Task: estimate the r2SCAN+rVV10 result for IrRhTe$_2$ (#164).
Answer: net moment 0.00 μB/atom

Q: What does PBE give for Pr2Zn6Ge3 (P-62m) (remark: 4f moments left out)?
A: The net moment is 0.00 μB/atom.

Q: What does HSE06@PBE give for CsCl-type CsI?
A: The computed smallest direct gap is 4.781 eV.
In the lab, CsI (Pm-3m) shows a band gap of 6.4 eV (B2 (CsCl type), at zero pressure).

Task: estimate the SCAN result for GaBP$_2$ (#156) (+3.6% equibiaxial strain in (0001)).
Answer: hole mass (harmonic mean over directions) 0.304 m_e, energy relative to the unstrained cell 31.10 meV/atom and mean in-plane stress, positive in tension 8.204 GPa

Task: estimate the r2SCAN+U result for CuCrO2 (I41/amd).
Answer: mean electron mass 1.65 m_e

Q: What does r2SCAN give for Lu3PdZn2In3 (P-62m)?
A: The density is 9.73 g/cm³, the cohesive energy is 3.64 eV/atom and the states at Fermi level is 0.42 per eV per atom.

Task: estimate the a learned potential, quasi-harmonic to first order, on a structure that the potential relaxed and DFT didn't result for VLiPO$_4$ (#91).
Answer: mean linear thermal expansion at 300 K by a learned potential 9.6 10⁻⁶/K, mean linear thermal expansion from 300 to 1000 K by a learned potential 11.6 10⁻⁶/K, mean Grüneisen parameter at 300 K by a learned potential 1.35, thermal pressure coefficient at 300 K by a learned potential 3.99 MPa/K, thermal expansion along a at 300 K by a learned potential 8.7 10⁻⁶/K and thermal expansion along b at 300 K by a learned potential 8.7 10⁻⁶/K

Task: estimate the r2SCANh result for TiSi2O6 (C2).
Answer: computed least direct gap 5.89 eV, density 2.60 g/cm³ and energy above competing phases 54 meV/atom

Q: What does r2SCAN+rVV10 give for In3NbTe4 (I-43m)?
A: The net moment is 0.00 μB/atom.

Q: What does r2SCAN give for CaB$_4$O$_6$F$_2$ (#147) (NSP calculation)?
A: The density is 2.83 g/cm³ and the cohesive energy is 6.33 eV/atom.

Q: What does PBE give for CeTe$_2$ (#129)?
A: The net moment is 0.00 μB/atom.

Task: estimate the PBE result for Ti$_2$CeN$_4$ (#63).
Answer: density 6.11 g/cm³, energy above competing phases 54 meV/atom, cohesive energy 6.53 eV/atom and states at Fermi level 0.10 per eV per atom

Q: What does r2SCAN give for Na2Ca2(CO3)3 (Amm2)?
A: The density is 2.64 g/cm³, the energy above competing phases is -16 meV/atom and the cohesive energy is 5.66 eV/atom.
Experiment gives it a density of 2.63 g/cm³ (shortite).

Task: estimate the GW (G0W0@PBEsol) result for ZrMgO$_3$ (#99).
Answer: computed band gap 3.74 eV

Q: What does HSE06 give for Tl4TiS4 (P21/c)?
A: The computed least direct gap is 2.98 eV.

Task: estimate the G0W0@r2SCAN result for chalcopyrite CdSiAs$_2$ (start: r²SCAN).
Answer: least direct gap by G0W0 from r2SCAN 1.57 eV and excess of the least direct gap over the band gap by G0W0 from r2SCAN 0.00 eV
Measurements on it find a band gap of 1.6 eV.

Task: estimate the PBEsol result for Al$_3$P$_2$Sb (#156) (remark: without LO-TO splitting).
Answer: top optical phonon 429 cm-1

Q: What does r2SCAN give for KBr$_2$F (#187)?
A: The volume is 31.6 Å³/atom.

Q: What does r2SCAN+U give for Cr$_5$In$_3$O$_{12}$ (#146)?
A: The net moment is 0.75 μB/atom.

Q: What does r2SCAN give for RhLi$_2$P$_2$ (#36)?
A: The density is 4.03 g/cm³, the cohesive energy is 3.91 eV/atom and the states at Fermi level is 0.253 per eV per atom.

Q: What does r2SCAN+U give for Fe$_3$MgB$_8$O$_{16}$ (#5)?
A: The energy of formation is -2.45 eV/atom.

Q: What does SevenNet-0 (machine-learned potential) give for AgBaAs (P-6m2)?
A: The lowest optical phonon at the zone centre (negative if imaginary) is 73.50 cm⁻¹.

Q: What does SevenNet-l3i5 (machine-learned potential) give for Ru$_2$PbSrO$_6$ (#31)?
A: The shear modulus (Hill average) is 51.88 GPa, the Young's modulus (Hill average) is 140.9 GPa, the Poisson's ratio (Hill average) is 0.358, the longitudinal speed of sound in a polycrystal is 5.490 km/s, the transverse speed of sound in a polycrystal is 2.583 km/s and the elastic Debye temperature is 371.4 K.

Q: What does PBEsol give for O3-RhNaO$_2$ (remark: without LO-TO splitting)?
A: The top optical phonon is 514 cm-1.

Q: What does PET-MAD-S 1.6 (machine-learned potential) give for orthorhombic WB?
A: The volume is 10.3 Å³/atom.
In experiments on WB (I41/amd), the volume is 10.27 Å³/atom (diffraction).

Q: What does PBEsol give for half-Heusler NiYSb (at 2 gigapascals)?
A: The volume is 20.2 Å³/atom.
When NiYSb (F-43m) at ambient pressure is measured, the volume is 20.96 Å³/atom (diffraction).

Q: What does PBEsol give for CaF2-type NiSi$_2$ (strained +3% in shear between [001] and [110])?
A: The lowest optical phonon at the zone centre (negative if imaginary) is 297.1 cm⁻¹, the electron-phonon coupling constant λ is 0.280 and the electrons' mean free path at 300 K is 13.15 nm.

Task: estimate the r2SCAN+rVV10 result for α-Zn$_2$BaAs$_2$.
Answer: bulk modulus 62 GPa

Task: estimate the PBEsol result for rock-salt KF (-1.5% equibiaxial strain in (001)).
Answer: volume 18.3 Å³/atom
Measurements on unstrained KF (Fm-3m) find a volume of 19.11 Å³/atom (diffraction).

Q: What does PBEsol, Reuss's bound at 300 K give for Pd$_2$SbTe (#187)?
A: The Reuss bulk modulus at 300 K by PBEsol is 112.1 GPa.

Q: What does r2SCAN give for IrAlO$_4$ (#65)?
A: The net moment is 0.00 μB/atom.

Task: estimate the PBE0@PBE result for AlB$_3$N$_4$ (#115) (-2.25% biaxial (100) strain at constant perpendicular cell length).
Answer: computed band gap 5.14 eV